Calculated properties

A configurationally random alloy of VₓTi₁₋ₓO₂ (x = 0.125) [P4₂/mnm] was studied in hybrid DFT (HSE06) (remark: The cell didn't keep the structure that is given, since the atoms of one kind of site moved 0.10 Å together, so its values are those of a distorted form), where its calculated bandgap energy equals 2.39 eV. Experimentally, undoped V0.125Ti0.875O2 (alloy, I41/amd) has a band gap of 2.59 eV (295 K, diffuse reflectance). BaPtCd2 [Cmcm] was studied in DFT (r2SCAN), where its calculated bandgap energy equals 0.00 eV. Ti₂PtSiGe [Cmmm] was studied in DFT (r2SCAN), where its calculated bandgap energy equals 0.00 eV. EuAlH5 [P212121] was studied in DFT (r2SCAN), where its calculated bandgap energy equals 0.61 eV.